DFT results

We ran PET-OMat-S+D3(BJ) (machine-learned potential) on zinc-blende CdTe (F-43m) (+1.5% biaxial strain in the (001) plane, other dimensions held) and found that its energy relative to the unstrained cell is 3.888 meV/atom and its mean in-plane stress, positive in tension is 1.180 GPa.

We ran HSE06 on Cs2LiScSb2 (P-4m2, tetragonal) and found that its computed least direct gap is 2.09 eV.

When MgAuSn (P6_3mc, hexagonal) is calculated with SevenNet-0 (machine-learned potential), the shear modulus (Hill average) is 8.08 GPa, the Young's modulus (Hill average) is 23.11 GPa, the elastic constant C11 is 71.09 GPa, the elastic constant C12 is 63.54 GPa, the elastic constant C13 is 44.29 GPa and the elastic constant C33 is 60.96 GPa.

When ZrPtSi (Pnma, orthorhombic) is calculated with GGA-PBEsol, the lattice constant a is 6.578 Å, the lattice constant b is 3.891 Å, the lattice constant c is 7.534 Å, the density is 10.83 g/cm³, the mean distance to the nearest neighbour is 2.564 Å and the shortest distance between two atoms is 2.472 Å. Measurements on it find a = 6.597, b = 3.902, c = 7.54 Å (powder XRD, on the paper's own axes).

When CeRh2P2 (P4/nmm) is calculated with r²SCAN, the shear modulus is 72 GPa and the Young's modulus is 187 GPa.

When InGe3Si6 (I-4m2, tetragonal) is calculated with GGA-PBEsol, the formation energy is 0.06 eV/atom.

We ran GGA-PBE on Nb2C (P-3m1, trigonal) and found that its volume is 14.3 Å³/atom.

We ran GW (G0W0 from PBE) on ordered Ga0.5Al0.5As (P3m1, trigonal) (under 4 GPa pressure) and found that its computed band gap is 1.72 eV.